CaYNiH5 (space group I4mm), element: H by a learned potential, harmonic, on a structure that the potential relaxed and DFT didn't -> upper edge divided by lower edge of the lowest-frequency gap in the phonon spectrum computed with a machine-learning force field (1 without a gap) 2.12, ZPE (MLIP) 124.6 meV/atom, MLIP vibrational entropy S_vib at 298 K 108.0 J/(mol K), average vibrational frequency of H from a machine-learning potential 970 cm⁻¹, rms displacement of H along one axis at 298 K from a machine-learned potential 0.148 Å
SrGaGeH (space group P3m1) by DFT-PBEsol -> wavenumber of the lowest-lying optical phonon at the Brillouin zone centre (negative if imaginary) 119.6 cm⁻¹, coefficient of linear expansion at 300 K averaged over the three principal axes 14.62 ×10⁻⁶ K⁻¹, linear thermal expansivity normal to the c-axis at 300 K 10.71 ×10⁻⁶ K⁻¹, αc at 300 K 22.44 ×10⁻⁶ K⁻¹, Grüneisen constant γ at 300 K 1.231, constant-pressure heat capacity at 300 K 78.64 J/(mol K)
wurtzite ZnSe (space group P6_3mc) by DFT-PBEsol -> wavenumber of the lowest-lying optical phonon at the Brillouin zone centre (negative if imaginary) 53.33 cm⁻¹, coefficient of linear expansion at 300 K averaged over the three principal axes 7.193 ×10⁻⁶ K⁻¹, linear thermal expansivity normal to the c-axis at 300 K 7.383 ×10⁻⁶ K⁻¹, αc at 300 K 6.812 ×10⁻⁶ K⁻¹, Grüneisen constant γ at 300 K 0.799, constant-pressure heat capacity at 300 K 47.54 J/(mol K); vs measured: ZnSe (F-43m): linear thermal expansion coefficient = 7.1 10⁻⁶/K (300 K); ZnSe (sphalerite, F-43m): heat capacity = 49 J/(mol K); ZnSe (zinc blende, F-43m): linear thermal expansion coefficient = 7.4 10⁻⁶/K; ZnSe (zincblende, F-43m): linear thermal expansion coefficient = 7.6 10⁻⁶/K, Grüneisen parameter = 0 (low-temperature limit, from thermal expansion)
TiP2 (space group P4/nmm) by PBEsol, quasi-harmonic to first order, at constant pressure -> heat capacity at constant pressure at 300 K by PBEsol 66.0 J/(mol K)
C15 YNi2 by DFT-PBEsol -> wavenumber of the lowest-lying optical phonon at the Brillouin zone centre (negative if imaginary) 131.4 cm⁻¹, coefficient of linear expansion at 300 K averaged over the three principal axes 12.06 ×10⁻⁶ K⁻¹, Grüneisen constant γ at 300 K 1.767, constant-pressure heat capacity at 300 K 73.44 J/(mol K), standard entropy at 298.15 K 100.44 J/(mol K)
UPt2GaSi (space group P4/nmm) by PET-OMat, by thermodynamic integration -> melting point predicted by a universal machine-learning interatomic potential 1142 K, heat of fusion by a universal potential 89.0 kJ/mol, ΔV_fus/V from a universal MLIP 2.4 %
SiC (space group P3m1) by DFT-PBEsol -> wavenumber of the lowest-lying optical phonon at the Brillouin zone centre (negative if imaginary) 174.5 cm⁻¹, coefficient of linear expansion at 300 K averaged over the three principal axes 2.144 ×10⁻⁶ K⁻¹, linear thermal expansivity normal to the c-axis at 300 K 2.114 ×10⁻⁶ K⁻¹, αc at 300 K 2.203 ×10⁻⁶ K⁻¹, Grüneisen constant γ at 300 K 0.607, constant-pressure heat capacity at 300 K 28.24 J/(mol K); vs measured: SiC (4H, P63mc): heat capacity = 27.6 J/(mol K) (298 K); SiC (hexagonal, P63mc): linear thermal expansion coefficient = 4.5 10⁻⁶/K (in the basal plane, average over temperature); SiC (phase not stated): linear thermal expansion coefficient = 4.5 10⁻⁶/K (nominal average), Grüneisen parameter = 0.76 (high-temperature value, thermal expansion); SiC (α, hexagonal, P63mc): linear thermal expansion coefficient = 4.8 10⁻⁶/K (single crystal, along c, 293 to 1073 K)
ordered AgBr0.5Cl0.5 (space group P4/mmm) by PET-OMAD-S (machine-learned potential) -> coefficient of linear expansion at 300 K averaged over the three principal axes 31.41 ×10⁻⁶ K⁻¹, Grüneisen constant γ at 300 K 2.609, constant-pressure heat capacity at 300 K 52.64 J/(mol K), standard entropy at 298.15 K 102.62 J/(mol K)
sulvanite Cu3VS4, element: Cu by harmonic phonons in HSE06 (as a correction to r2SCAN's) -> first phononic band gap edge ratio ω_top/ω_bottom from HSE06 (1 when there is no gap) 1.27, vibrational zero-point energy (ZPE) with the HSE06 hybrid functional 43.3 meV/atom, lattice vibrational entropy at 298 K from HSE06 harmonic phonons 226.4 J/(mol K), CV (298 K, harmonic, HSE06) 176.0 J/(mol K), HSE06 Cu-projected mean phonon frequency 134 cm⁻¹, ⟨F⟩_Cu (HSE06) 85 N/m
Li2TlPb (space group Fm-3m), temperature: 300 by PET-OMAD, anharmonic (SCPH), at 300 K, on a structure that the potential relaxed and DFT didn't -> V(300 K) from SCPH with an ML potential 21.51 Å³ per atom, SCPH vibrational entropy S_vib at 300 K (MLIP) 170.8 J/(mol K)
galena (PbS) by DFT-PBEsol -> coefficient of linear expansion at 300 K averaged over the three principal axes 18.43 ×10⁻⁶ K⁻¹, Grüneisen constant γ at 300 K 2.136, constant-pressure heat capacity at 300 K 50.00 J/(mol K), standard entropy at 298.15 K 88.46 J/(mol K); vs measured: linear thermal expansion coefficient = 20 10⁻⁶/K (rock-salt, 300 K), Grüneisen parameter = 2 (NaCl type), heat capacity = 49.6 J/(mol K) (galena, 273 K), standard entropy = 91.2 J/(mol K) (298.15 K, evaluated compilation)
LiUO2(BO3) (space group P1) by PBEsol, harmonic -> PBEsol first phonon gap edge ratio (upper/lower, 1 if gapless) 1.17, ZPE (PBEsol) 82.5 meV/atom, S_vib (298 K, PBEsol) 154.4 J/(mol K)
ordered Cs0.2Na0.2Li0.6Cl (space group Pm) by a learned potential, harmonic, at constant volume, on a structure that the potential relaxed and DFT didn't -> harmonic vibrational heat capacity at T = 298 K using a machine-learning force field (MLFF) 46.0 J/(mol K)
LaPdGe2 (space group Cmcm) by PBEsol, quasi-harmonic to first order, at constant pressure -> heat capacity at constant pressure at 300 K by PBEsol 98.8 J/(mol K)
BC2P (space group I-42d) by r2SCAN, harmonic -> upper edge divided by lower edge of the lowest-frequency gap in the r2SCAN phonon spectrum (set to 1 without a gap) 1, zero-point energy (r2SCAN) 133.0 meV/atom, S_vib(298 K, r2SCAN) 22.0 J/(mol K)
Y2SnSe5 (space group Pbam) by PET-MAD, harmonic (on a structure that the potential relaxed and DFT didn't) -> upper edge divided by lower edge of the lowest-frequency gap in the phonon spectrum computed with a machine-learning force field (1 without a gap) 1, ZPE (MLIP) 24.7 meV/atom, MLIP vibrational entropy S_vib at 298 K 306.4 J/(mol K), harmonic vibrational heat capacity at T = 298 K using a machine-learning force field (MLFF) 192.0 J/(mol K)
ordered Sr0.75Ca0.25Tl3 (space group Im-3m) by PBEsol, quasi-harmonic to first order, at constant pressure, with the electrons' part, if any -> heat capacity at constant pressure at 300 K by PBEsol 106.4 J/(mol K)
CuAuBe2 (space group Fm-3m), element: Au by a learned potential, harmonic, on a structure that the potential relaxed and DFT didn't -> upper edge divided by lower edge of the lowest-frequency gap in the phonon spectrum computed with a machine-learning force field (1 without a gap) 1.06, ZPE (MLIP) 46.0 meV/atom, MLIP vibrational entropy S_vib at 298 K 112.4 J/(mol K), average vibrational frequency of Au from a machine-learning potential 88 cm⁻¹, rms displacement of Au along one axis at 298 K from a machine-learned potential 0.085 Å
In2NP (space group P3m1) by PET-OMAD-S (machine-learned potential) -> standard entropy at 298.15 K 113.20 J/(mol K)
YTlSe2 (space group R-3m) by PET-OMAD-S (machine-learned potential) -> standard entropy at 298.15 K 185.04 J/(mol K)
GeIr2Se3 (space group P2_1), element: Ge by r2SCAN+rVV10, harmonic -> upper edge divided by lower edge of the lowest-frequency gap in the r2SCAN phonon spectrum (set to 1 without a gap) 1.05, zero-point energy (r2SCAN) 35.5 meV/atom, S_vib(298 K, r2SCAN) 177.0 J/(mol K), germanium phonon band centre ωav (r2SCAN) 218 cm⁻¹, mean force constant of Ge (r2SCAN) 218 N/m, RMS displacement of Ge along one axis at 0 K (r2SCAN) 0.0348 Å
Zr4Rh4Si7 (space group I4/mmm) by PBEsol, quasi-harmonic to first order, at constant pressure, with the electrons' part, if any -> heat capacity at constant pressure at 300 K by PBEsol 344 J/(mol K)
Gd2Cu5Ga12 (space group I4/mmm) by PBEsol, harmonic -> PBEsol first phonon gap edge ratio (upper/lower, 1 if gapless) 1.19, ZPE (PBEsol) 26.9 meV/atom, S_vib (298 K, PBEsol) 703 J/(mol K)
Cs2La3SbTe4 (space group R-3m) by a learned potential, quasi-harmonic to first order, at constant pressure, on a structure that the potential relaxed and DFT didn't -> Cp at 300 K (MLIP) 249 J/(mol K)